Task: estimate the a learned potential, quasi-harmonic to first order, at constant pressure, on a structure that the potential relaxed and DFT didn't result for NaBaSi2O6 (#225).
Answer: C_p at room temperature (MLIP) 201 J/(mol K)

Task: estimate the LDA result for zinc-blende ZnS (pressurized to 10 GPa).
Answer: average Grüneisen parameter at room temperature 0.278, C_p at room temperature 43.24 J/(mol K) and entropy at 298.15 K 54.90 J/(mol K)
Experiment gives ZnS (F-43m) at ambient pressure a standard entropy of 57.7 J/(mol K) (298 K, more stable of two crystalline forms). Experiment gives ZnS (sphalerite, F-43m) at ambient pressure a heat capacity of 46 J/(mol K). Experiment gives ZnS (zincblende, F-43m) at ambient pressure a Grüneisen parameter of -0.14 (low-temperature limit, from thermal expansion).

Task: estimate the a learned potential, quasi-harmonic to first order, at constant pressure, on a structure that the potential relaxed and DFT didn't result for NdNi2As2 (I4/mmm).
Answer: C_p at room temperature (MLIP) 122.0 J/(mol K)

Q: What does PBE give for rock-salt MgS (#225)?
A: The average linear thermal expansion coefficient at room temperature is 16.28 ppm/K, the average Grüneisen parameter at room temperature is 1.722, the C_p at room temperature is 46.46 J/(mol K) and the entropy at 298.15 K is 52.10 J/(mol K).
In the lab, it shows a linear thermal expansion coefficient of 14.6 10⁻⁶/K (cubic), a heat capacity of 45.6 J/(mol K) (298 K) and a standard entropy of 50.33 J/(mol K) (298.15 K).

Task: estimate the r2SCAN, harmonic, at constant volume result for perovskite SrPdH3.
Answer: molar heat capacity at constant volume at 298 K (harmonic, r²SCAN) 72.0 J/(mol K)

Task: estimate the a learned potential, harmonic, at constant volume, on a structure that the potential relaxed and DFT didn't result for BaPd2As2 (P4/mmm) (element: Pd).
Answer: MLIP harmonic C_V(298 K) 120.5 J/(mol K)
As measured, BaPd2As2 (P4/mmm) has a heat capacity of 124 J/(mol K) (300 K, relaxation calorimetry).

Q: What does r2SCAN, quasi-harmonic to first order, at constant pressure give for Nb2BN (Cmcm)?
A: The r2SCAN isobaric heat capacity at room temperature is 76.8 J/(mol K).

Task: estimate the PBEsol result for Cu2SiO3 (Cmc21).
Answer: min. optical phonon freq. at Γ (imag. as negative) 64.81 cm⁻¹, average high-frequency dielectric constant 4.779, average linear thermal expansion coefficient at room temperature 8.428 ppm/K, average Grüneisen parameter at room temperature 0.521, C_p at room temperature 110.46 J/(mol K) and entropy at 298.15 K 134.88 J/(mol K)